CaSnAsBr3 in R3m by r²SCAN+rVV10 => mean atomic volume 32.1 Å3/atom
LiPSZr in R3m, No. 160 by r²SCAN => mean atomic volume 18.8 Å3/atom
Li2Pb intermetallic in Cmcm, No. 63 by GGA-PBE => mean atomic volume 20.3 Å3/atom
ReBe2B in P-3m1 by GGA-PBEsol => mean atomic volume 9.5 Å3/atom
LaRu2Ge2 in I4/mmm by PW91 => mean atomic volume 19.1 Å3/atom
hafnium arsenide (HfAs) in P6_3/mmc, No. 194 by GGA-PBE => mean atomic volume 20.4 Å3/atom
Bi2ClO4Sc in P4/mmm, No. 123 by r²SCAN+rVV10 => mean atomic volume 15.5 Å3/atom
sodium barium oxide (Na2Ba2O) in Fd-3m, No. 227 by r²SCAN => mean atomic volume 41.9 Å3/atom
PdCuBe2 intermetallic in P4/mmm, No. 123 by r²SCAN => mean atomic volume 10.4 Å3/atom
zirconium molybdenum niobium nitride (ZrMoNb2N4) in P-6m2, No. 187 by GGA-PBEsol => mean atomic volume 10.6 Å3/atom
lithium molybdenum nitride (Li3Mo2N4) in Pmc2_1, No. 26 by r²SCAN => mean atomic volume 9.2 Å3/atom
MgRu2 intermetallic in Fd-3m, No. 227 by GGA-PBEsol => mean atomic volume 15.6 Å3/atom
neodymium uranium oxide (Nd2UO6) in P-3m1, No. 164 by r²SCAN => mean atomic volume 13.9 Å3/atom
LiCaSb in P-62m by r²SCAN => mean atomic volume 25.1 Å3/atom
scandium indium nitride (ScInN2) in R3m, No. 160 by vdW-DF-cx => mean atomic volume 15.1 Å3/atom
Mn5Si3-type Si3Zr5 in P6_3/mcm, No. 193 by r²SCAN => mean atomic volume 19.3 Å3/atom; vs lab value: volume = 18.71 Å³/atom (diffraction)
barium iron fluoride (BaFeF5) in P2_1, No. 4 by r²SCAN => mean atomic volume 14.1 Å3/atom; vs lab value: BaFeF5 (P21/c): volume = 15.30 Å³/atom (diffraction)
barium tin technetium oxide (Ba2SnTcO6) in P4/mmm, No. 123 by HSE => mean atomic volume 13.5 Å3/atom
scandium niobium hydride (ScNbH4) in P4/mmm, No. 123 by r²SCAN => mean atomic volume 8.3 Å3/atom
S2Se2TaW in P3m1, No. 156, 4/4 superlattice by rev-vdW-DF2 => mean atomic volume 19.9 Å3/atom
gamma-H2V in Fm-3m, No. 225, biaxially strained by -1% in the (001) plane by r²SCAN => mean atomic volume 6.0 Å3/atom; vs lab value: unstrained H2V (Fm-3m): volume = 6.49 Å³/atom (diffraction)
LaRh3Al2 intermetallic in P6/mmm, No. 191 by r²SCAN => mean atomic volume 17.4 Å3/atom
Sb2Sn3Te3 in Pm-3m, No. 221 by r²SCAN => mean atomic volume 31.0 Å3/atom
calcium silver tantalum oxide (Ca2AgTa3O10) in I-4m2, No. 119 by r²SCAN => mean atomic volume 14.0 Å3/atom